First-principles data

Crystal  Symmetry  System  Functional  Remark  Highest zone-center phonon [cm⁻¹]  observed
CaF6MnSr  #149  -  r2SCAN+U  has imaginary modes; without LO-TO splitting  417  -
Zr2Al  I4/mcm  +1.5% uniaxial strain along [100]  PBEsol  without LO-TO splitting  391  -
Nb2N  R-3m  -  r2SCAN  without LO-TO splitting  533  -
Se2Te  #5  -  r2SCAN+rVV10  without LO-TO splitting  195  -
zinc silicate-III  #62  +1% biaxial strain in the (010) plane, other dimensions held  PBEsol  without LO-TO splitting  989  -
T′-phase lanthanum cuprate  -  +3% biaxial strain in the (110) plane  PET-MAD-S 1.6 (machine-learned potential)  without LO-TO splitting  465  unstrained La2CuO4 (Cmce): highest zone-centre phonon = 684 cm⁻¹ (10 K, infrared reflectance with Kramers-Kronig analysis)
EuIn2Ni2  #12  -  HSE06  without LO-TO splitting  216  -
Al2RhRu  #123  -  r2SCAN  without LO-TO splitting  355  -
CoNi2PtSi2  #99  -  r2SCAN  doubtful: a missing or small moment may come from starting with too little spin, or none; without LO-TO splitting  489  -
ordered In0.75Al0.25As  #156  +1.5% biaxial strain in the (0001) plane, other dimensions held  HSE06  without LO-TO splitting  348  -
LaP2  Fm-3m  -  HSE06  without LO-TO splitting  189  -
GaIn5P4Sb2  #21  +0.5% uniaxial strain along [010]  PBEsol  without LO-TO splitting  321  -
InNb5  #123  +2.4% biaxial strain in the (001) plane  HSE06  without LO-TO splitting  225  -
Hf5N8Sc3  #166  -  r2SCAN  without LO-TO splitting  566  -
H5InRb2  #107  -  HSE06  without LO-TO splitting  1610  -
As2GaIn5Sb4  #5  +4.5% biaxial strain in the (001) plane, other dimensions held  PET-OMAD-S (machine-learned potential)  without LO-TO splitting  188  -